First-principles data

* BaKNpO4 in I4mm: r2SCAN meta-GGA magnetisation 0.18 T
* Ga6In2SSe7 in P3m1, +0.5% equibiaxial strain in (0001): PET-MAD-S 1.6+D3(BJ) (machine-learned potential) energy relative to the unstrained cell 0.438 meV/atom, mean in-plane stress, positive in tension 0.550 GPa
* CCePRu2 in Cmcm: r2SCAN meta-GGA largest spin moment within a sphere 0.66 μB
* Sc3GaN in Pm-3m: r2SCAN meta-GGA mean on site force constant (Sc) 156 N/m, mean on site force constant (Ga) 81 N/m, mean on site force constant (N) 205 N/m
* Mg4NF5 in C2/m, at 300 K: r2SCAN meta-GGA median speed (heat carriers along the worst direction) 1.9 km/s, median lifetime (heat carriers along the worst direction) 1.2 ps
* FeNiPt in I4mm, +2.4% equibiaxial strain in (110): r2SCAN meta-GGA lowest optical phonon at the zone centre (negative if imaginary) 106.1 cm⁻¹
* In2Mg3S6 in R3: r2SCAN+rVV10 highest phonon frequency 429 cm-1, highest longitudinal phonon frequency at gamma 429 cm-1, mean phonon frequency 225 cm-1, Debye temperature of the mean phonon frequency 431 K, widest phonon gap 11 cm-1, zero point energy 41.8 meV/atom
* H4NNaS in R-3m: r2SCAN+rVV10 mean Bader basin volume (Na) 11.0 Å³, mean Bader basin volume (N) 16.9 Å³, mean Bader basin volume (H) 2.7 Å³, mean Bader basin volume (S) 42.7 Å³
* HfTi2Ni4Sb4 in I-42m: r2SCAN with spin–orbit coupling (remark: The undoped crystal's own electrons and holes change the coefficient by 10 μV/K or more up to 10¹⁸ per cm³ at 600 K and up to 10¹⁹ at 900 K, and the second set's often at heavier doping and lower temperature too. Those values, of which some even have their sign reversed, hang on the gap, and on giving electrons and holes the same relaxation time. HSE06 gives these bands a gap of 0.88 eV) undoped Seebeck coefficient with scattering by density of states (600 K) -477 μV/K, undoped Seebeck coefficient with scattering by density of states (900 K) -358 μV/K
* HfMg2N6Nb3 in C2/m: r2SCAN meta-GGA nearest neighbours (Nb–N) 2.12 Å, nearest neighbours (Mg–N) 2.16 Å, nearest neighbours (Hf–N) 2.19 Å
* CdS7Zn6 in R3m, Bi incorporated on the Zn sublattice (site 2 of 6), 1-in-18 replacement: B1WC calculated widest gap near the Fermi level 1.261 eV, calculated gap between filled and empty levels 1.227 eV, net spin moment of the cell 1 μB, largest spin moment on one atom 0.342 μB
* CdCs2P2Rb2 in R-3m: HSE06 hybrid DFT calculated smallest direct gap 1.522 eV
* PtP2O6F2 in P-3: r2SCAN and r2SCAN+rVV10 static permittivity 4.9
* monolayer HfS2 in contact with HfSiS: r2SCAN+rVV10 unrelaxed work of separation 0.264 J/m², spacing 3.266 Å, work function of the contact 4.734 eV, change of vacuum level on adding the sheet 0.415 eV
* Lu2O6W in P212121, Cl incorporated on the O sublattice, 4a site at (0.18, 0.64, 0.82): HSE06 hybrid DFT transition level above valence band (+1/0) 3.78 eV, transition level below conduction band (+1/0) 1.19 eV
* AgAsSe2 in R-3m: r2SCAN0 volume 21.4 Å³/atom; vs experimental value: volume = 22.54 Å³/atom (diffraction)
* Al5C3N(0001) covered by Ti2AlN(0001): r2SCAN+rVV10 with HSE06 band edges (remark: this method failed a lab check: a barrier's change between two metals on one substrate) electron barrier 0.30 eV, hole barrier 2.01 eV
* Ga2InSb3 in Cc: HSE06 with spin–orbit coupling undoped Seebeck coefficient (300 K) -538 μV/K, undoped Seebeck coefficient (600 K) -268 μV/K, undoped Seebeck coefficient (900 K) -208 μV/K
* InRu4Zr5 in P4/mmm: r2SCAN meta-GGA states at the Fermi level 0.31 per eV per atom
* La4RhSb in C2/c: r2SCAN meta-GGA volume 30.9 Å³/atom
* Na4BeAlSi4O12Cl in I-4, at 300 K: r2SCAN meta-GGA lattice thermal conductivity within one 100 nm grain (a) 2.4 W/(m K), lattice thermal conductivity within one 100 nm grain (b) 2.4 W/(m K), lattice thermal conductivity within one 100 nm grain (c) 2.2 W/(m K)
* Ge-I, S at a substitutional site next to Al at a substitutional site: r2SCAN meta-GGA binding energy (positive if they attract) (Al_Ge(-1) + S_Ge(+2) → Al_Ge–S_Ge(+1)) 1.14 eV
* CuFeP in P4/nmm: r2SCAN meta-GGA electrons per atom (filled shells, Fe 3d) 7.0, band centre from the Fermi level (filled shells, Fe 3d) -2.41 eV, electrons per atom (filled shells, Cu 3d) 9.7, band centre from the Fermi level (filled shells, Cu 3d) -3.31 eV, electrons per atom (filled shells, P 3p) 3.9, band centre from the Fermi level (filled shells, P 3p) -5.18 eV
* P4S13V2 in P-1: r2SCAN+rVV10 calculated band gap 0.81 eV